First-principles data

Within r2SCAN, Ba2LaSbO6 [C2/m] is found to have a distance to the convex hull of 0.0 meV atom⁻¹, a cohesive energy of the solid of 5.62 eV atom⁻¹, a mass density of 6.49 g/cm^3 and a ΔEf with SOC of -2.859 eV atom⁻¹.
LaNb(PO₄)₂(SO₄) [Cc, No. 9] was studied in r2SCAN, where its distance to the convex hull equals 62 meV atom⁻¹, its cohesive energy of the solid equals 5.71 eV atom⁻¹ and its mass density equals 3.19 g/cm^3.
Within r2SCAN, TlPuO₃(SeO₃) [P1, No. 1] is found to have a distance to the convex hull of 154 meV atom⁻¹, a cohesive energy of the solid of 4.32 eV atom⁻¹, a mass density of 6.17 g/cm^3 and a ΔEf with SOC of -1.580 eV atom⁻¹.
Within r2SCAN, hexagonal Tb(OH)₃ (remark: 4f levels left out) is found to have a distance to the convex hull of 0.0 meV atom⁻¹ and a mass density of 5.74 g/cm^3. When it is measured, the density is 5660 kg/m³ (hexagonal).
MgFeGeO₄ [Imma, No. 74] was studied in r2SCAN+U, where its distance to the convex hull equals 0.0 meV atom⁻¹ and its mass density equals 4.95 g/cm^3.
Within r2SCAN+rVV10, FrCeSe2 [R-3m] is found to have a distance to the convex hull of 0.0 meV atom⁻¹, a mass density of 6.04 g/cm^3 and a ΔEf with SOC of -1.981 eV atom⁻¹.
CsScBr4 [C2/c] was studied in r2SCAN+rVV10, where its distance to the convex hull equals 73 meV atom⁻¹, its cohesive energy of the solid equals 3.80 eV atom⁻¹ and its mass density equals 3.80 g/cm^3.
Within r2SCAN, Na₂Cd₃O₄ [C2/m, No. 12] is found to have a distance to the convex hull of 22 meV atom⁻¹, a cohesive energy of the solid of 3.15 eV atom⁻¹ and a mass density of 5.70 g/cm^3.
Within r2SCAN+rVV10, BiSCl [Pnma, No. 62] is found to have a distance to the convex hull of 8 meV atom⁻¹, a cohesive energy of the solid of 3.13 eV atom⁻¹, a mass density of 5.71 g/cm^3 and a ΔEf with SOC of -0.707 eV atom⁻¹. Experiment gives it a density of 6.04 g/cm³ (298 K, X-ray) and a formation enthalpy of -207.5 kJ/mol (powder, 298 K, decomposition pressure measurements).
Within r2SCAN, Na₄CuMo₃O₁₂ [P1̄, No. 2] is found to have a distance to the convex hull of 15 meV atom⁻¹, a cohesive energy of the solid of 5.02 eV atom⁻¹ and a mass density of 3.73 g/cm^3.
AgMg₂PuO₆ [R3, No. 146] was studied in r2SCAN, where its distance to the convex hull equals 73 meV atom⁻¹, its cohesive energy of the solid equals 4.88 eV atom⁻¹, its mass density equals 6.73 g/cm^3 and its ΔEf with SOC equals -2.286 eV atom⁻¹.
Na3Mg2F7 [I4/mmm] was studied in r2SCAN, where its distance to the convex hull equals 54 meV atom⁻¹, its cohesive energy of the solid equals 4.43 eV atom⁻¹ and its mass density equals 2.86 g/cm^3.